Simulation summary

We ran r²SCAN on rhombohedral Al2CaLi2Si2 [R-3m] and found that its mean atomic volume is 18.0 Å³ per atom.
When monoclinic In2O5Sn2 [P21/c] is calculated with r²SCAN+rVV10, the mean atomic volume is 16.2 Å³ per atom.
When orthorhombic AgInSeTe [I212121] is calculated with HSE, the mean atomic volume is 31.2 Å³ per atom.
We ran r²SCAN on rhombohedral Ag12Au7IrZn8 [R3m] and found that its mean atomic volume is 16.4 Å³ per atom.
We ran PET-OMat-S (machine-learned potential) on trigonal AgGaSe2 (silver gallium selenide) [P3m1] and found that its mean atomic volume is 22.7 Å³ per atom. In the lab, AgGaSe2 (I-42d) shows a volume of 24.42 Å³/atom (diffraction).
We ran LDA on tetragonal BaPb3Pt [I4mm] and found that its mean atomic volume is 28.2 Å³ per atom.
We ran LDA on monoclinic ordered GeI0.75Br1.25 [Cm] and found that its mean atomic volume is 29.8 Å³ per atom.
We ran WC on MgZnCdO3 [P1] and found that its mean atomic volume is 13.3 Å³ per atom.